At the PBEsol+DMFT at 300 K with a fixed double counting, paramagnetic level, NiZr4S8 (space group P3m1) (double counting: fixed, kelvin: 300) shows a DMFT bandgap E_g in the PM phase of 0.0 eV, a DMFT mass enhancement 1/Z of 2.9, a DMFT Sommerfeld coefficient per mole of formula units of 13.3 mJ/(mol K²), a maximum persistent local moment μ_loc (one Cartesian component, paramagnetic DMFT) of 0.5 Bohr magnetons and a maximum instantaneous local moment along a single axis (DMFT) of 1.04 Bohr magnetons.

At the GLLB-SC level, MgZn2O3 (space group I-4m2) shows a harmonic mean of the directional hole effective masses of 0.886 m_e.

According to GW (G₀W₀@PBE), MgO (at 4.5 GPa) has a theoretical minimum direct band gap of 7.490 eV. When MgO (Fm-3m) at ambient pressure is measured, the band gap is 7.7 eV (direct, optical).

At the PBEsol level, AuPd2InSn2 (space group P-3m1) shows an E_f of -0.30 eV/atom.

According to PET-OMat-S (machine-learned potential), Mo3Ti (space group Pm-3n) has a volume of 16.0 Å3/atom.

According to HSE06, GeAsP (space group Pmc2_1) has a theoretical band gap of 2.04 eV.

At the r2SCAN level, Nb3B2C (space group Cmmm) shows a volume of 11.6 Å3/atom.

At the r2SCAN level, L21 Ni2HfAl shows a ρ_calc of 9.72 g/cm^3, a cohesive energy of 5.45 eV/atom and a Fermi-level density of states of 0.67 per eV per atom.

At the r2SCAN+rVV10 level, LaAgCdP2 (space group P3m1) shows a net magnetic moment μ of 0.00 μB/atom.

At the PBE level, YCuSn (space group F-43m) shows a theoretical band gap of 0.00 eV.

At the PBE level, TiAl3-type TaPd3 shows a shear modulus G of 87 GPa and a Young's modulus of 231 GPa.

According to PBE, YScAlInN4 (space group Pm) (2 + 2 superlattice) has a volume of 12.5 Å3/atom.

According to PET-OMAD-S+D3(BJ) (machine-learned potential), GaAl2AsSb2 (space group I-4m2) has an E_f of -0.13 eV/atom.

At the PBEsol level, Mo2Al3 (space group I4/mmm) shows a ρ_calc of 5.990 g/cm^3, an average nearest-neighbor distance of 2.638 angstrom, a lattice parameter a of 3.309 angstrom, a lattice parameter c of 13.82 angstrom and an average distance from the Mo site to its 14 nearest neighbors of 2.882 angstrom.

At the PBE level, half-Heusler ZrCoSb shows a static dielectric constant κ of 27.9.

According to r2SCAN+rVV10, CuCl (space group Fm-3m) has a volume of 16.1 Å3/atom. As measured, CuCl (P63mc) has a volume of 21.25 Å³/atom (diffraction).

According to PBEsol, Zr3ReIn2 (space group P4/mmm) has a ρ_calc of 9.40 g/cm^3 and a Fermi-level density of states of 0.50 per eV per atom.

At the PBEsol+D3 level, wurtzite ZnO (space group P63mc) shows a volume of 11.7 Å3/atom. When it is measured, the volume is 11.90 Å³/atom (293 K, diffraction).

According to r2SCAN, SmAsTe (space group Pnma) has a ρ_calc of 7.34 g/cm^3 and an energy relative to competing phases of -62 meV atom⁻¹.

At the vdW-DF-cx level, NaGe2AsCl14 (space group P-31c) shows a ρ_calc of 2.17 g/cm^3 and an energy relative to competing phases of 20 meV atom⁻¹.

According to r2SCAN, KPbI3F2 (space group I4mm) has a volume of 32.9 Å3/atom.

At the SCAN level, niccolite (NiAs) shows a N(E) within ~0.2 eV of E_F of 0.462 states/eV per atom and an average v_F of 6.595 10⁵ m/s.

According to PBEsol, Al2AsSb (space group P-4m2) (at 1 GPa) has a lowest optical phonon frequency at Γ (imaginary shown as negative) of 70.44 cm-1, a κ_l,avg (300 K) of 35.48 W m⁻¹ K⁻¹, a lattice thermal conductivity perpendicular to the c axis at room temperature of 37.41 W m⁻¹ K⁻¹, a c-axis phonon thermal conductivity κ_ph at room temperature of 31.64 W m⁻¹ K⁻¹ and a κ_l,avg (300 K, no isotope scattering) of 36.09 W m⁻¹ K⁻¹.

According to r2SCAN, YScMgCd (space group F-43m) has an E_f of -0.21 eV/atom.

According to PBE+D3(BJ), MgCdTe2 (space group P3m1) has a theoretical band gap of 1.38 eV.

At the r2SCAN level, Ba2Sb (space group I422) shows a ρ_calc of 4.99 g/cm^3, an energy relative to competing phases of 97 meV atom⁻¹, a cohesive energy of 3.22 eV/atom and a Fermi-level density of states of 0.49 per eV per atom. In experiments on Ba2Sb (La2Sb type, I4/mmm), the density is 5.23 g/cm³ (X-ray diffraction).

At the r2SCAN+rVV10 level, BaZnF4 (space group I41/a) shows an E_f of -3.39 eV/atom.

According to HSE06, ThPS (space group Imma) has a theoretical band gap of 0.00 eV. In the lab, ThPS (P4/nmm) shows a band gap of 0 eV (metallic, no gap).

At the PBE level, K4ZnP2 (space group R-3m) shows a net magnetic moment μ of 0.00 μB/atom.

At the HSE06 level, CaPtF6 (space group R-3) shows a theoretical minimum direct energy gap of 4.99 eV.

According to PBEsol, TlNO2 (space group P2_1) has a ρ_calc of 6.12 g/cm^3. When TlNO2 (Pm-3m) is measured, the density is 5.7 g/cm³ (298 K).

At the r2SCAN+U level, Be3Mn3S2O12 (space group Ia-3d) shows a bulk modulus B of 189 GPa.